According to r2SCAN, HfNbRh6 (P-6m2) has a Vzz(Hf) of -2.54 ×10²¹ V/m², a ηQ(Hf) of 0.00, a Hf quadrupolar coupling constant CQ (absolute value) of 207 MHz, a position of the highest-frequency peak in the hafnium NQR spectrum of 44.3 MHz, a Vzz(Nb) of -1.39 ×10²¹ V/m² and a ηQ(Nb) of 0.00.
According to r2SCAN, monoclinic Nb2ZrZnO8 (P2) has a frequency of the most intense IR-active phonon of 566 cm⁻¹, an intensity of the strongest infrared line of 2959 km/mol, an IR intensity summed over all modes of 18022 km/mol and a highest polar LO phonon frequency of 840 cm⁻¹.
At the r2SCAN level, tetragonal ZnNiYGe2 (I-4m2) shows a Vzz(Zn) of -0.90 ×10²¹ V/m², a ηQ(Zn) of 0.00, a Zn quadrupolar coupling constant CQ (absolute value) of 2.65 MHz, a position of the highest-frequency peak in the zinc NQR spectrum of 0.795 MHz, a Vzz(Ge) of 6.49 ×10²¹ V/m² and a ηQ(Ge) of 0.51.
According to r2SCAN, orthorhombic FeLa2N3 (Immm) has a Vzz(La) of -6.15 ×10²¹ V/m², a ηQ(La) of 0.11, a La quadrupolar coupling constant CQ (absolute value) of 30.6 MHz, a position of the highest-frequency peak in the lanthanum NQR spectrum of 6.56 MHz, a Vzz(Fe) of -1.86 ×10²¹ V/m² and a ηQ(Fe) of 0.93.
According to r2SCAN, monoclinic Zn2NiY2 (C2/m) has a C44 of 45.7 GPa, a C55 of 37.2 GPa, a C66 of 6.9 GPa, a C15 of -1.6 GPa, a C25 of 7.9 GPa and a C35 of -4.5 GPa.
Experiment gives SnH4 (C2/c) a = 8.874, b = 4.547, c = 8.757 Å (5 K, neutron powder diffraction, on the paper's own axes). At the HSE06+D3 level, monoclinic SnH4 (C2/c) (remark: doubtful: two programs disagree under rVV10) shows a cell length b of 4.646 angstrom.
At the PET-OMat-S (machine-learned potential) level, cubic IrNbSi (F-43m) (in the NbIrGe lattice) shows a compression modulus of 188 GPa.
According to r2SCAN, cubic IrSrSi (P213) has a wavelength of the dip in R(λ) of 530 nm and a reflectivity at the dip of 48 %.